DFT results

We ran DFT-r2SCAN on KRhF₅ (Imma, #74) and found that its ΔE_hull is 15 meV per atom, its cohesive energy of the solid is 3.71 eV per atom and its ρ is 3.52 g/cc.
When Co₂MnV₃(PO₄)₆ (P1, #1) is calculated with r2SCAN+U, the ΔE_hull is 28 meV per atom and the ρ is 3.47 g/cc.
We ran DFT-r2SCAN on AuHfF₆ (I4/mmm, #139) and found that its ΔE_hull is 157 meV per atom, its cohesive energy of the solid is 4.66 eV per atom, its ρ is 5.24 g/cc and its E_form (SOC) is -2.780 eV per atom.
When C7H4BrN3O2 (P21/c) is calculated with r2SCAN+rVV10, the ΔE_hull is 450 meV per atom, the cohesive energy of the solid is 5.00 eV per atom and the ρ is 2.05 g/cc.
When Li₂PaTe₃ (C2/m, #12) is calculated with r2SCAN+rVV10, the ΔE_hull is 6 meV per atom, the cohesive energy of the solid is 4.04 eV per atom, the ρ is 6.07 g/cc and the E_form (SOC) is -1.101 eV per atom.
When GeIrTe (P2₁, #4) is calculated with DFT-r2SCAN, the ΔE_hull is 97 meV per atom, the cohesive energy of the solid is 4.78 eV per atom, the ρ is 10.71 g/cc and the E_form (SOC) is -0.336 eV per atom.
We ran r2SCAN+rVV10 on CuIn₅Te₈ (C2, #5) and found that its ΔE_hull is 0.0 meV per atom, its cohesive energy of the solid is 3.07 eV per atom, its ρ is 5.79 g/cc and its E_form (SOC) is -0.398 eV per atom.
We ran DFT-r2SCAN on AgBiS₂ (C2/c, #15) and found that its ΔE_hull is 10 meV per atom, its cohesive energy of the solid is 3.07 eV per atom, its ρ is 6.70 g/cc and its E_form (SOC) is -0.241 eV per atom. When AgBiS2 (matildite, P-3m1) is measured, the density is 6.9 g/cm³. When AgBiS2 (phase not stated) is measured, the formation enthalpy is -118.6 kJ/mol, or -0.3073 eV/atom (298 K, EMF).
When HgNi₂TeO₆ (R3, #146) is calculated with r2SCAN+U, the ΔE_hull is 32 meV per atom, the ρ is 7.79 g/cc and the E_form (SOC) is -1.066 eV per atom.
When C₃H₄N₄Na₂O₇ (C2/c, #15) is calculated with r2SCAN+rVV10, the ΔE_hull is 461 meV per atom, the cohesive energy of the solid is 4.39 eV per atom and the ρ is 2.06 g/cc.
When Li₅MnOF₅ (P6̄m2, #187) is calculated with r2SCAN+U, the ΔE_hull is 65 meV per atom and the ρ is 2.69 g/cc.
When C₁₀H₁₂N₂O₅S (P2₁, #4) is calculated with r2SCAN+rVV10, the ΔE_hull is 198 meV per atom, the cohesive energy of the solid is 4.80 eV per atom and the ρ is 1.59 g/cc.
We ran r2SCAN+rVV10 on Sr(OH)Cl·2H₂O (P4/nmm, #129) and found that its ΔE_hull is 2 meV per atom, its cohesive energy of the solid is 3.96 eV per atom and its ρ is 2.82 g/cc.
When IrSb2 (P21/c) is calculated with DFT-r2SCAN, the ΔE_hull is 0.0 meV per atom, the cohesive energy of the solid is 4.51 eV per atom, the ρ is 10.78 g/cc and the E_form (SOC) is -0.420 eV per atom. In the lab, IrSb2 (P21/c) shows a density of 11.17 g/cm³ (arsenopyrite, 298 K).
We ran r2SCAN+U on Cu3CoF8 (P1) and found that its ΔE_hull is 90 meV per atom and its ρ is 4.26 g/cc.
We ran r2SCAN+rVV10 on C8H8Cl2N2 (P21/c) and found that its ΔE_hull is 248 meV per atom, its cohesive energy of the solid is 4.80 eV per atom and its ρ is 1.54 g/cc.
We ran DFT-r2SCAN on LiPdRhO₄ (Imma, #74) and found that its ΔE_hull is 14 meV per atom, its cohesive energy of the solid is 4.32 eV per atom and its ρ is 6.01 g/cc.
When Fe₂O(CO₃)₂ (C2/c, #15) is calculated with r2SCAN+U+rVV10, the ΔE_hull is 85 meV per atom and the ρ is 3.05 g/cc.
We ran r2SCAN+rVV10 on HfS₂ (P6₃/mmc, #194) and found that its ΔE_hull is 26 meV per atom, its cohesive energy of the solid is 6.06 eV per atom, its ρ is 5.47 g/cc and its E_form (SOC) is -1.778 eV per atom. In the lab, HfS2 (hexagonal, P-3m1) shows a density of 6 g/cm³.
When Sr₂YRuO₆ (P2₁/c, #14) is calculated with DFT-r2SCAN, the ΔE_hull is 0.0 meV per atom, the cohesive energy of the solid is 5.84 eV per atom and the ρ is 5.60 g/cc.
When Sn₄OSe₃ (Pmn2₁, #31) is calculated with r2SCAN+rVV10, the ΔE_hull is 124 meV per atom, the cohesive energy of the solid is 3.70 eV per atom, the ρ is 5.54 g/cc and the E_form (SOC) is -0.592 eV per atom.
When Mg3Ta2O8 (C2/c) is calculated with DFT-r2SCAN, the ΔE_hull is 57 meV per atom, the cohesive energy of the solid is 6.42 eV per atom, the ρ is 5.84 g/cc and the E_form (SOC) is -3.049 eV per atom.
We ran DFT-r2SCAN on GdFe₂B₂ (I4/mmm, #139) (remark: One compound that might be among its lowest competing phases, Gd2Fe7B7 (from the Materials Project, space group Pccn, with 128 atoms in its primitive cell), went uncalculated, so the energy above the hull may be too low) and found that its ΔE_hull is 48 meV per atom.
When SrCaCdAsP (Cmc2₁, #36) is calculated with r2SCAN+rVV10, the ΔE_hull is 1 meV per atom, the cohesive energy of the solid is 3.56 eV per atom and the ρ is 4.53 g/cc.